First-principles data

formula, symmetry, expt., theory, shear modulus [GPa], E-modulus [GPa], transverse contraction ratio, calculated density [g/cc], bulk modulus of elasticity [GPa], A^U
triiron nitride, "C222_1, No. 20", "Fe3N (P6322): density 7.36 g/cm³, bulk modulus 154 GPa (powder, synchrotron X-ray diffraction in a diamond anvil cell); Fe3N (ε, P6322): shear modulus 78 GPa, Young's modulus 203 GPa, Poisson's ratio 0.32", r2SCAN, 75.4, 197, 0.31, 7.19, 170, 0.36